Rb2KCmF6 (P21/c)
functional: r2SCAN
energy above hull: 33 meV/atom
cohesive energy: 4.58 eV/atom
density: 4.59 g/cm³
net moment: 7 μB per formula unit
formation energy with spin-orbit coupling: -3.435 eV/atom

interface between crystalline TaC and a-ZrO2, with 4.5 interfacial O atoms per nm²
functional: r²SCAN with HSE06 band edges
remark: a learned potential made the glass; doubtful
hole barrier: 2.772 eV

CaCu3O4 (Pm-3n)
functional: r²SCAN+U
largest atomic moment: 0.59 μB
magnetisation: 0.00 T
lead of parallel spins over the best other order: -74 meV per magnetic atom

C5H8O5Zn (P21/c)
functional: r²SCAN+rVV10 shifted to the HSE06 gap
refractive index at long wavelengths: 1.61
electronic permittivity: 2.58
refractive index at 589 nm: 1.62
birefringence at long wavelengths: 0.113
birefringence at 589 nm: 0.119
Abbe number: 61

MgO (Fm-3m), (100) surface
functional: r2SCAN
surface energy: 1.09 J/m²
measured: surface energy 1.15 J/m² (NaCl type, (100) face)

PtAuZn (Amm2)
functional: r2SCAN
calculated band gap with spin-orbit coupling: 0.00 eV

BaIn2Se4 (Fddd), In on Ba's site, site 8a at 0.12 0.12 0.12, in the growth that favours it most
functional: r²SCAN+rVV10 with HSE06 band edges
formation energy with Fermi level at valence band top (charge +1): -0.02 eV
formation energy with Fermi level at valence band top (charge 0): 1.01 eV
formation energy with Fermi level at valence band top (charge -1): 2.32 eV

Fm-3m Co2MnGe(111) on R-3m RbErS2(0001)
functional: r²SCAN+rVV10 with HSE06 band edges
remark: this method failed a lab check: a barrier's change between two metals on one substrate; 4f levels left out
electron barrier: 2.89 eV
hole barrier: 0.28 eV

In2Te5(I) (Cc)
functional: r²SCAN+rVV10
magnetic moment: 0.00 μB per atom

theta-Al2O3, complex of an interstitial H atom and a substitutional N impurity at the O site
functional: PBE0
binding energy (positive if they attract) (N_O(+1) + H_i(+1) → N_O–H_i(+2)): -0.30 eV
binding energy (positive if they attract) (N_O(-1) + H_i(+1) → N_O–H_i(0)): 2.14 eV
binding energy (positive if they attract) (N_O(-1) + H_i(-1) → N_O–H_i(-2)): -0.78 eV

RuCo3Al4 (P4/mmm)
functional: r2SCAN
density of states within about 0.2 eV of the Fermi level: 0.244 states/eV per atom

Rb3SbAt (C2/m), 121Sb Mössbauer spectrum
functional: r²SCAN+rVV10
isomer shift against InSb (Sb): 0.58 mm/s
quadrupole coupling (Sb): -19.24 mm/s
field gradient Vzz (Sb): 43.9 ×10²¹ V/m²
field gradient's asymmetry (Sb): 0.04

Ba3YTi2O9 (P-3m1)
functional: r2SCAN
states at the Fermi level per eV per atom of its element (Ba 5d): 0.036
states at the Fermi level per eV per atom of its element (Y 4d): 0.007
states at the Fermi level per eV per atom of its element (Ti 3d): 0.008
states at the Fermi level per eV per atom of its element (O 2p): 0.53

EuAg2Ga2 (I4/mmm)
functional: PET-OMat-S (machine-learned potential)
remark: without LO-TO splitting
highest zone-center phonon: 192 cm⁻¹

CuAlGeTe4 (I-4)
functional: r²SCAN+rVV10 and r²SCAN
mean longitudinal polar phonon: 24 meV

JBW-type SiO2
functional: r2SCAN
electron mass (along a): 0.60 m_e
electron mass (along b): 0.61 m_e
electron mass (along c): 0.65 m_e
measured: SiO2 (amorphous): electron mass 0.5 m_e (film, tunnelling effective mass, thermally grown thin oxide, Fowler-Nordheim tunnelling)

Pb5SnS4Se2 (P-3m1), biaxial ε∥ = -1.2%, (11-20) plane
functional: SevenNet-l3i5 (machine-learned potential)
energy relative to the unstrained cell: 2.129 meV/atom
mean in-plane stress, positive in tension: -1.041 GPa

ordered Hf0.5Ti2.5Zn2 (P4/mmm)
functional: r2SCAN
permittivity at 633 nm (ε1): -2.5
permittivity at 633 nm (ε2): 22

WPt2Cu (P4/mmm)
functional: PET-OMat-S (machine-learned potential)
lowest optical phonon at the zone centre (negative if imaginary): 93.08 cm⁻¹

MgTi4GaC2 (P-6m2)
functional: r2SCAN
reflectance (450 nm): 41 %
reflectance (550 nm): 45 %
reflectance (633 nm): 46 %
reflectance (650 nm): 46 %

ScCuZn2 (F-43m)
functional: r2SCAN
remark: metallic, and in good metals electrons carry most of the heat
bulk over shear modulus: 2.39
longitudinal sound speed: 4.90 km/s
transverse sound speed: 2.54 km/s
mean sound speed: 2.84 km/s
Debye temperature: 344 K
minimum lattice thermal conductivity: 0.92 W/(m K)

rock-salt MgSe (Fm-3m), -2% biaxial strain in the (001) plane
functional: PBEsol
volume: 19.6 Å³ per atom

ZnN6 (P1), substitutional In impurity at the Zn site, site fraction 1/4
functional: vdW-DF-cx
remark: doubtful: it includes the strain energy of another functional's geometry
substitution energy: 1.52 eV

Zr2VGe6 (C222)
functional: r2SCAN
volume: 16.9 Å³ per atom

SrGeO3 (Pm-3m)
functional: PBE0
calculated least direct gap: 3.51 eV
measured: smallest direct gap 3.5 eV (cubic perovskite)

glassy GeAs2Te2
functional: r²SCAN+rVV10
remark: a learned potential made the glass
harmonic heat capacity (100 K): 0.192 J/(g K)
harmonic heat capacity (150 K): 0.224 J/(g K)
harmonic heat capacity (200 K): 0.238 J/(g K)
harmonic heat capacity (250 K): 0.246 J/(g K)
harmonic heat capacity (300 K): 0.250 J/(g K)
harmonic heat capacity (400 K): 0.255 J/(g K)

Hf2SnTe6 (C2/m)
functional: rVV10
remark: without LO-TO splitting
highest zone-center phonon: 159 cm⁻¹

C5H8N2O (P-1)
functional: r²SCAN+rVV10
bulk modulus: 14 GPa

ScGa2AlN4 (P3m1), biaxial ε∥ = -3%, (0001) plane
functional: LDA
volume: 11.1 Å³ per atom

V5P6O24Te (P1)
functional: r²SCAN+U
magnetisation: 0.080 T
spin polarisation at Fermi level: 100 %

BaBF5(100) surface (Pmn21), 9.9-Å-thick slab
functional: HSE06
surface ionization energy: 9.68 eV

Cd2SnSiAs4 (I-4), Sb on Sn's site, in the growth that favours it most
functional: r²SCAN+rVV10 with HSE06 band edges
formation energy with Fermi level in mid gap: 0.49 eV